| crystal | symmetry | system | theory | remark | ω_max(Γ) [cm-1] | expt. |
|---|---|---|---|---|---|---|
| ordered CdS0.75Te0.25 | C2/m | - | PET-OMat-S (machine-learned potential) | without LO-TO splitting | 225 | - |
| BaCu2GeS3Se | P1 | -1% equibiaxial strain in (100) | r2SCAN | without LO-TO splitting | 385 | - |
| rutile-type silica | - | [100] axis strained uniaxially by -3% | PBEsol | without LO-TO splitting | 943 | unstrained SiO2 (P42/mnm): highest zone-centre phonon = 966.2 cm⁻¹ (Raman) |
| Ga2Al3P3As2 | Imm2 | - | r2SCAN | without LO-TO splitting | 432 | - |
| Hf2TiVN2 | Pm | - | PBEsol | without LO-TO splitting | 596 | - |
| V4Al5 | I4/mmm | - | PET-OMat-S (machine-learned potential) | without LO-TO splitting | 361 | - |
| Ca2ZnIn2 | C2/m | - | PBEsol | without LO-TO splitting | 185 | - |
| B3PAsSb | P3m1 | - | PET-MAD-S 1.6 (machine-learned potential) | without LO-TO splitting | 742 | - |
| Sc4S3 | Cmmm | - | r2SCAN | without LO-TO splitting | 379 | - |
| ScAgS2 | P3m1 | - | HISS+SOC | without LO-TO splitting | 369 | - |
| Ca4N2HI | R-3m | - | PBE0+SOC | without LO-TO splitting | 799 | - |
| Hf2ON2 | I4/mmm | - | r2SCAN | without LO-TO splitting | 800 | - |
| KLaIn2Br6 | R3 | - | HSE06 | without LO-TO splitting | 152 | - |
| Cr2ZnB | P63/mmc | - | PET-OMat-S (machine-learned potential) | without LO-TO splitting | 724 | - |
| Zr2Pt2GaBi | I-42d | - | r2SCAN | without LO-TO splitting | 228 | - |
| SnPb3C2Ge2 | Pmm2 | +0.8% equibiaxial strain in (001) | r2SCAN | without LO-TO splitting | 454 | - |